Simulation summary

CaYAu$_2$Ge$_2$ (P$\bar{3}$m1) by DFT-PBEsol -> lowest optical phonon at the zone centre (negative if imaginary) -61.98 cm⁻¹
LaCu$_2$Sb$_2$O$_4$S$_2$ (I4/mmm) by r2SCAN+rVV10 -> elastic constant (C11) 158 GPa, elastic constant (C12) 70.9 GPa, elastic constant (C13) 38.0 GPa, elastic constant (C33) 97.7 GPa, elastic constant (C44) 23.1 GPa, elastic constant (C66) 70.1 GPa
HoTaO4 (P2/c) by DFT-r2SCAN -> highest phonon frequency 833 cm-1, highest longitudinal phonon frequency at gamma 833 cm-1, mean phonon frequency 363 cm-1, Debye temperature of the mean phonon frequency 697 K, widest phonon gap 0 cm-1, zero point energy 67.6 meV/atom
NaGaPH (P3m1) by DFT-r2SCAN -> volume 17 Å³ per atom
Zn2MoO4(SeO3) (P21), (001) surface, ending in ZnO over O and, on the other side, ending in OSe over 2 O by DFT-r2SCAN -> mean surface energy 0.50 J/m², filled surface states above valence top 0.30 eV, empty surface states below conduction bottom 0.28 eV, mean tensile surface stress averaged over directions -0.4 N/m
YbMg$_2$Cu$_9$ (P6$_3$/mmc) by DFT-r2SCAN -> nearest neighbours (Cu–Cu) 2.45 Å, nearest neighbours (Mg–Cu) 2.87 Å, nearest neighbours (Yb–Cu) 2.87 Å
CsLaP$_4$O$_{12}$ (P2$_1$) by r2SCAN+rVV10 -> volume 16 Å³ per atom [measured: volume = 16.23 Å³/atom (293 K, diffraction)]
ordered W$_{0.5}$Mo$_{0.5}$Se$_2$ (Cmm2), $\mathrm{Mo_{i}}$ defect, in the growth limit that most favours this defect by r2SCAN+rVV10 with HSE06 band edges -> formation energy with Fermi level in mid gap 4.60 eV
Hf$_3$NiPd$_2$Al$_3$ (P$\bar{6}$2m) by DFT-r2SCAN -> mean interband ε2 from 800 to 2500 nm 31
BaAgAu (P$\bar{6}$m2) by DFT-r2SCAN -> volume 29 Å³ per atom
Sb2Te2S (R-3m), holes by r2SCAN with spin–orbit coupling (remark: The undoped crystal's own electrons and holes change the coefficient by 10 μV/K or more up to 10¹⁸ per cm³ at 300 K, up to 10¹⁹ at 600 K and up to 10¹⁹ at 900 K, and the second set's often at heavier doping and lower temperature too. Those values hang on the gap, and on giving electrons and holes the same relaxation time. r2SCAN usually makes a gap too narrow. HSE06 gives these bands a gap of 0.15 eV) -> Seebeck coefficient at 900 K (doping 1e+18 per cm³) 22 μV/K, Seebeck coefficient at 900 K (doping 1e+19 per cm³) 175 μV/K, Seebeck coefficient at 900 K (doping 1e+20 per cm³) 245 μV/K, Seebeck coefficient at 900 K (doping 1e+21 per cm³) 120 μV/K
Sr$_9$Ni$_2$Pd$_{19}$ (R$\bar{3}$m) by r2SCAN+DMFT at 600 K with a fixed double counting -> magnetic ions' share of the states at the poorer edge of the gap by DMFT, taken as 0 if there is no gap or a wide band sets it 0.00 %
Fe2Pd8Bi (C2/m) by r2SCAN with spin–orbit coupling -> magnetic hardness parameter 0.98, bound on the energy product 65 kJ/m³, spin magnetisation 0.57 T
Ni$_6$Zn$_2$C (P4/mmm) by DFT-r2SCAN -> log moment slope with log volume 4.95, hydrostatic bulk modulus 200 GPa
MnTi$_3$(PO$_4$)$_6$ (R3) by r2SCAN+U -> calculated whole band gap of the insulating spin 2.26 eV
ordered In$_{0.5}$Ga$_{0.5}$S$_{0.5}$Se$_{0.5}$ (P3m1), +1.5% biaxial strain parallel to (0001) by HSE06+D3(BJ) -> calculated smallest direct gap 1.127 eV